Simulation summary

compound & symmetry & theory & result & observed \\
\hline
MnCr2F8 & I-42m, tetragonal & r2SCAN+U & upper limit of the phonon spectrum 652 cm^-1; maximum longitudinal phonon frequency at the Gamma point 652 cm^-1; phonon band center 310 cm^-1; equivalent Debye temperature for the first phonon frequency moment 595 K; max. phononic bandgap width 46 cm^-1; zero-point energy (ZPE) 57.7 meV/atom & - \\
yttrium(III) formate (Y(HCO2)3) & R3m, rhombohedral & r²SCAN & upper limit of the phonon spectrum 3069 cm^-1; phonon band center 842 cm^-1; equivalent Debye temperature for the first phonon frequency moment 1616 K; max. phononic bandgap width 1364 cm^-1; zero-point energy (ZPE) 156.7 meV/atom; specific heat c_v at 298 K 0.772 kJ/(kg K) & - \\
SrAuIn & Pnma & r²SCAN & upper limit of the phonon spectrum 146 cm^-1; phonon band center 90 cm^-1; equivalent Debye temperature for the first phonon frequency moment 173 K; max. phononic bandgap width 0 cm^-1; zero-point energy (ZPE) 16.7 meV/atom; specific heat c_v at 298 K 0.184 kJ/(kg K) & - \\
ThPd2Si2 & I4/mmm, tetragonal & r²SCAN & upper limit of the phonon spectrum 411 cm^-1; phonon band center 179 cm^-1; equivalent Debye temperature for the first phonon frequency moment 344 K; max. phononic bandgap width 82 cm^-1; zero-point energy (ZPE) 33.3 meV/atom; specific heat c_v at 298 K 0.230 kJ/(kg K) & - \\
V3O2F5 & Immm, orthorhombic & r2SCAN+U & upper limit of the phonon spectrum 742 cm^-1; maximum longitudinal phonon frequency at the Gamma point 738 cm^-1; phonon band center 344 cm^-1; equivalent Debye temperature for the first phonon frequency moment 660 K; max. phononic bandgap width 0 cm^-1; zero-point energy (ZPE) 63.9 meV/atom & - \\
C2H2N8O3Pb & C2/c, monoclinic & r2SCAN+rVV10 & upper limit of the phonon spectrum 3542 cm^-1; maximum longitudinal phonon frequency at the Gamma point 3542 cm^-1; phonon band center 781 cm^-1; equivalent Debye temperature for the first phonon frequency moment 1499 K; max. phononic bandgap width 1826 cm^-1; zero-point energy (ZPE) 145.3 meV/atom & - \\
NiIrF6 & R-3, rhombohedral & r2SCAN+U & upper limit of the phonon spectrum 648 cm^-1; maximum longitudinal phonon frequency at the Gamma point 646 cm^-1; phonon band center 301 cm^-1; equivalent Debye temperature for the first phonon frequency moment 578 K; max. phononic bandgap width 55 cm^-1; zero-point energy (ZPE) 56.0 meV/atom & - \\
MnZr2TaO8 & C2/m, monoclinic & r2SCAN+U & upper limit of the phonon spectrum 850 cm^-1; phonon band center 356 cm^-1; equivalent Debye temperature for the first phonon frequency moment 684 K; zero-point energy (ZPE) 66.3 meV/atom; specific heat c_v at 298 K 0.420 kJ/(kg K) & - \\
MnCrTi(PO4)3 & R3c, rhombohedral & r2SCAN+U & upper limit of the phonon spectrum 1268 cm^-1; maximum longitudinal phonon frequency at the Gamma point 1268 cm^-1; phonon band center 496 cm^-1; equivalent Debye temperature for the first phonon frequency moment 951 K; max. phononic bandgap width 224 cm^-1; zero-point energy (ZPE) 92.2 meV/atom & - \\
FeTiTaO6 & P4_2nm, tetragonal & r2SCAN+U & upper limit of the phonon spectrum 841 cm^-1; phonon band center 372 cm^-1; equivalent Debye temperature for the first phonon frequency moment 713 K; max. phononic bandgap width 34 cm^-1; zero-point energy (ZPE) 69.1 meV/atom; specific heat c_v at 298 K 0.444 kJ/(kg K) & - \\
lead titanium oxide (PbTiO3) & P2_1/m, monoclinic & r²SCAN & upper limit of the phonon spectrum 868 cm^-1; maximum longitudinal phonon frequency at the Gamma point 868 cm^-1; phonon band center 321 cm^-1; equivalent Debye temperature for the first phonon frequency moment 616 K; max. phononic bandgap width 15 cm^-1; zero-point energy (ZPE) 59.7 meV/atom & PbTiO3 (P4mm): Debye temperature = 337 K (polycrystal, calorimetric, specific heat) \\
NiFe2(PO4)2 & P2_1/c, monoclinic & r2SCAN+U & upper limit of the phonon spectrum 1147 cm^-1; maximum longitudinal phonon frequency at the Gamma point 1147 cm^-1; phonon band center 462 cm^-1; equivalent Debye temperature for the first phonon frequency moment 886 K; max. phononic bandgap width 242 cm^-1; zero-point energy (ZPE) 85.9 meV/atom & - \\
Y4RuCd & F-43m, cubic & r²SCAN & upper limit of the phonon spectrum 188 cm^-1; phonon band center 108 cm^-1; equivalent Debye temperature for the first phonon frequency moment 208 K; max. phononic bandgap width 8 cm^-1; zero-point energy (ZPE) 20.1 meV/atom; specific heat c_v at 298 K 0.256 kJ/(kg K) & - \\
rubidium tetrafluoroaurate (RbAuF4) & I4/mcm, tetragonal & r²SCAN & upper limit of the phonon spectrum 632 cm^-1; maximum longitudinal phonon frequency at the Gamma point 632 cm^-1; phonon band center 232 cm^-1; equivalent Debye temperature for the first phonon frequency moment 445 K; max. phononic bandgap width 291 cm^-1; zero-point energy (ZPE) 43.1 meV/atom & - \\
Cs3NiF7 & P4/mbm, tetragonal & r2SCAN+U & upper limit of the phonon spectrum 665 cm^-1; maximum longitudinal phonon frequency at the Gamma point 662 cm^-1; phonon band center 234 cm^-1; equivalent Debye temperature for the first phonon frequency moment 448 K; max. phononic bandgap width 164 cm^-1; zero-point energy (ZPE) 43.5 meV/atom & - \\
Y2Ni2Ga & Immm, orthorhombic & r²SCAN & upper limit of the phonon spectrum 210 cm^-1; phonon band center 136 cm^-1; equivalent Debye temperature for the first phonon frequency moment 261 K; max. phononic bandgap width 0 cm^-1; zero-point energy (ZPE) 25.3 meV/atom; specific heat c_v at 298 K 0.329 kJ/(kg K) & - \\
Y2CF2 & P-3m1, trigonal & r²SCAN & upper limit of the phonon spectrum 590 cm^-1; maximum longitudinal phonon frequency at the Gamma point 589 cm^-1; phonon band center 271 cm^-1; equivalent Debye temperature for the first phonon frequency moment 521 K; max. phononic bandgap width 0 cm^-1; zero-point energy (ZPE) 50.5 meV/atom & - \\